Reported measurements

## Li2CdSiO4 (Pnma, 32 atoms per cell, diffraction)
Experimental results
cell volume V: 355.4 Å³

## ScS (Fm-3m, Z = 4, diffraction)
Experimental results
cell volume V: 137.9 Å³

## SrEr2O4 (orthorhombic Pnam, Pnma, Z = 4, 80 K, Pnam setting, synchrotron X-ray powder diffraction)
Experimental results
cell volume V: 401.9 Å³

## PbFe12O19 (P63/mmc, Z = 2)
Experimental results
cell volume V: 692.9 Å³

## C6H9O3N (P212121, Z = 4, 200 K, diffraction)
Experimental results
cell volume V: 697.8 Å³

## CeIr2 (C15 Cu2Mg type, Fd-3m, 24 atoms per cell)
Experimental results
cell volume V: 434 Å³

## TiNiSn (F-43m, 12 atoms per cell, diffraction)
Experimental results
cell volume V: 209.3 Å³

## LaNi5 (CaCu5 type, P6/mmm, 6 atoms per cell)
Experimental results
cell volume V: 86.72 Å³

## CdO (NaCl type, Fm-3m, 8 atoms per cell, slightly oxygen-deficient, about CdO0.995)
Experimental results
cell volume V: 103.5 Å³

## C9H12ClN (P-1, Z = 2, 173 K, diffraction)
Experimental results
cell volume V: 456.5 Å³

## EuSnF7 (P21, Z = 2, 293 K, diffraction)
Experimental results
cell volume V: 271.4 Å³

## Na3YCl6 (P21/c, 20 atoms per cell, 293 K, diffraction)
Experimental results
cell volume V: 504.5 Å³

## KH (Fm-3m, 8 atoms per cell, diffraction)
Experimental results
cell volume V: 185.2 Å³

## Al2O3 (R-3c, hexagonal axes, Z = 6, diffraction)
Experimental results
cell volume V: 255.1 Å³

## Sr2NiMoO6 (I4/m, Z = 2, diffraction)
Experimental results
cell volume V: 243.1 Å³

## Mn4Ta2O9 (trigonal corundum-derived, P-3c1, Z = 2, 298 K, powder X-ray diffraction)
Experimental results
cell volume V: 348.9 Å³

## Er5Co4Si14 (P21/c, Z = 2, diffraction)
Experimental results
cell volume V: 733.3 Å³

## FeRh (Pm-3m, Z = 1, 295 K)
Experimental results
cell volume V: 26.62 Å³

## Lu5Si3 (P63/mcm, Z = 2, diffraction)
Experimental results
cell volume V: 357.7 Å³

## K3ErV2O8 (P-3m1, Z = 1, single crystal, 293 K, single-crystal X-ray diffraction)
Experimental results
cell volume V: 227.7 Å³

## YbNi5 (P6/mmm, Z = 1, experimental value quoted from Buschow)
Experimental results
cell volume V: 80.47 Å³

## Li3Cu2O4 (C2/m, 18 atoms per cell, diffraction)
Experimental results
cell volume V: 175.3 Å³

## CoCr2O4 (Fd-3m, Z = 8)
Experimental results
cell volume V: 577.8 Å³

## Fe3Pt (L1_2 cubic, Pm-3m, Z = 1)
Experimental results
cell volume V: 51.9 Å³

## NdCoO3 (Pm-3m, 5 atoms per cell, diffraction)
Experimental results
cell volume V: 53.58 Å³

## BaOs4P12 (filled skutterudite, Im-3, Z = 2, 298 K, powder x-ray diffraction)
Experimental results
cell volume V: 536.2 Å³

## AgH3C3SN2O3 (P21/c, 52 atoms per cell, 298 K, diffraction)
Experimental results
cell volume V: 584 Å³

## H2PbC4S4N4 (Pbca, 120 atoms per cell, 291 K, diffraction)
Experimental results
cell volume V: 1881 Å³

## Cu2CdGeSe4 (α, stannite type, I-42m, Z = 2)
Experimental results
cell volume V: 365.2 Å³

## HoTe2ClO5 (P-1, 36 atoms per cell, diffraction)
Experimental results
cell volume V: 593.1 Å³

## Cr2CdO4 (Fd-3m, 56 atoms per cell, diffraction)
Experimental results
cell volume V: 635.2 Å³

## USn3 (Pm-3m, 4 atoms per cell, diffraction)
Experimental results
cell volume V: 97.97 Å³